compound, space group, case, experiment, theory, calculated band gap Eg [eV]
InGaScP3, P63mc, -, -, DFT-HSE06, 1.64
hexagonal molybdenum monophosphide, -, "[11-20], [1-100] shear strain component = +2.25%", "unstrained MoP (P-6m2): band gap 0 eV (a metal, no gap)", DFT-r2SCAN, 0.00
Ag2Sc2ZrS6, P-31m, -, -, DFT-HSE06, 1.72
K2MgZnAu2Se4, C222, -, -, evGW@r2SCAN, 3.07
L12 NbRu3, -, -, "NbRu3 (phase not stated): band gap 0 eV (a metal, no gap)", DFT (LDA), 0.00
Be3Sb2 (beryllium antimonide), Ia-3, spin-paired calculation, -, HSE06+D3, 0.20
C9H17NO3, P-1, -, -, r2SCAN+rVV10, 4.96
Ag7Al3, C2/m, -, -, BEEF-vdW, 0.00
Sr3Pt2Bi3, Cmcm, -, -, r2SCAN+rVV10, 0.00
CsSrSb, P4/nmm, -, -, DFT (LDA), 1.36
Al5N2P3, R3m, -1.6% uniaxial strain parallel to [11-20], -, HISS, 1.00
CrV4Se8, F-43m, -, -, DFT-HSE06, 0.00
HfRu4Sn3, I4/mmm, -, -, DFT-HSE06, 0.00
Ag2CdGeTe2Se2, Fmm2, -, -, DFT-HSE06, 0.48
Cu2Hg0.75Fe0.25SiS4, Pmn21, substitutionally disordered alloy, -, DFT-HSE06, 1.87
Ni6Ge2Si, P-62m, under biaxial strain of -1% in the (0001) plane, -, DFT (LDA), 0.00
Rb2U3TaO12, C2/m, -, -, DFT-HSE06, 2.86
NbTiS3Te, P3m1, -, -, DFT (LDA), 0.00
Mn2RhSe4, C2/m, -, -, DFT-HSE06, 0.00
C4H5BrN2O, P-1, -, -, HISS, 5.66
K2Li2MoO4, C2/m, -, -, DFT-HSE06, 1.31
CsCl-type potassium hydride, Pm-3m, under biaxial strain of -2.4% in the (001) plane, -, DFT-PBEsol, 2.02
CaPdCuGa, R3m, -, -, DFT (LDA), 0.00
Cs3Au3As2, R-3m, -, -, DFT-HSE06, 1.85